When CoCu2SiS4 (I-42m, Z = 2, diffraction) is measured, the conventional cell volume is 285.9 Å³, or 17.87 Å³ per atom.
When NbOCl3 (P-421m, 20 atoms per cell, X-ray diffraction) is measured, the conventional cell volume is 468.7 Å³, or 23.44 Å³ per atom.
Researchers measured Cs2Mn3C12O18 (P6/mmm, 35 atoms per cell, 293 K, diffraction) and found that its conventional cell volume is 372.2 Å³, or 10.63 Å³ per atom.
When HgTe (zincblende, F-43m, Z = 4, ambient conditions) is measured, the conventional cell volume is 269.6 Å³, or 33.70 Å³ per atom.
When La4Os6O19 (I23, 58 atoms per cell, diffraction) is measured, the conventional cell volume is 741.2 Å³, or 12.78 Å³ per atom.
Researchers measured LiH2N (I-4, Z = 8, diffraction) and found that its conventional cell volume is 260.8 Å³, or 8.15 Å³ per atom.
Researchers measured Sr(CoP)2 (I4/mmm, 10 atoms per cell, synchrotron powder X-ray diffraction at 10 K) and found that its conventional cell volume is 165.8 Å³, or 16.58 Å³ per atom.
Researchers measured FeSi (P213, Z = 4) and found that its conventional cell volume is 90.1 Å³, or 11.26 Å³ per atom.
Researchers measured Eu5Bi3 (P63/mcm, 16 atoms per cell, diffraction structure determination) and found that its conventional cell volume is 579.2 Å³, or 36.20 Å³ per atom.
When Tl2TeCl6 (K2PtCl6 type, Fm-3m, 36 atoms per cell) is measured, the conventional cell volume is 1033 Å³, or 28.70 Å³ per atom.
When NaCl (halite, Fm-3m, 8 atoms per cell) is measured, the conventional cell volume is 179.4 Å³, or 22.43 Å³ per atom.
Researchers measured La5MgRe3O16 (P-1, Z = 1, diffraction) and found that its conventional cell volume is 321.5 Å³, or 12.86 Å³ per atom.